Compound  Space group  Functional  Remark  Result  observed
SrInN  P4/nmm  PET-MAD-S 1.6 (machine-learned potential)  -  lowest optical phonon at the zone centre (negative if imaginary) 85.34 cm⁻¹  -
LaNiO3  Imma  DFT (LDA)  -  density of states within about 0.4 eV of the Fermi level 0.483 states/eV per atom  -
cubic ZrO2  -  r2SCANh  -  lattice constant a 5.077 Å  a = 5.117 Å (cubic fluorite)
Nb2RuIr3  Cmmm  DFT-r2SCAN  -  bulk modulus 302 GPa  -
LuFeTeO6  P-31c  r2SCAN+U  -  electron effective mass 22.00 m_e  -
Ho3Cu3Sb4  I-43d  DFT-r2SCAN  -  bulk over shear modulus 1.51; longitudinal sound speed 4.20 km/s; transverse sound speed 2.49 km/s; mean sound speed 2.76 km/s; Debye temperature 295 K; minimum lattice thermal conductivity 0.66 W/(m K)  -
BaIrIn2  Cmcm  DFT-r2SCAN  -  volume 26.3 Å³/atom  volume 25.71 Å³/atom (diffraction)
SrMgAuZn2  Imm2  DFT-r2SCAN  -  absorption of a small sphere in water (400 to 700 nm) 25 μm²/μm³; absorption of a small sphere in water (700 to 1350 nm) 3.7 μm²/μm³  -
Ba2SrZn2Ga2  R-3m  r2SCAN+rVV10  metallic, and in good metals electrons carry most of the heat  electronic thermal conductivity by Wiedemann Franz at 300 K (r2SCAN) 8.3 W/(m K); bulk over shear modulus 2.08; longitudinal sound speed 2.55 km/s; transverse sound speed 1.38 km/s; mean sound speed 1.54 km/s; Debye temperature 144 K; minimum lattice thermal conductivity 0.29 W/(m K)  -
ordered Cd0.25Zn0.75Se0.75Te0.25  R3m  DFT-PBEsol  doubtful  static dielectric constant 11.3  -
Sr2AgZn2  C2/m  DFT-r2SCAN  -  reflectance (450 nm) 64 %; reflectance (550 nm) 69 %; reflectance (633 nm) 70 %; reflectance (650 nm) 70 %  -
Ba4In3  R-3m  DFT-r2SCAN  -  magnetisation 0.037 T; spin polarisation at Fermi level -92 %  -
Fe3Co4B3 (0001) surface  P63mc  DFT-r2SCAN  -  surface energy 2.48 J/m2  -
Mn4Sb3  C2/m  DFT-r2SCAN  -  states at Fermi level with spin-orbit coupling 0.40 per eV per atom  -
Sr2MoOS3  P1  DFT-r2SCAN  -  magnetic moment 0.01 μB/atom  -
Tl2SnTeS5  Cmc21  r2SCAN+rVV10  -  energy above hull 41 meV/atom; cohesive energy 3.22 eV/atom; density 5.67 g/cm³; formation energy with spin-orbit coupling -0.284 eV/atom  -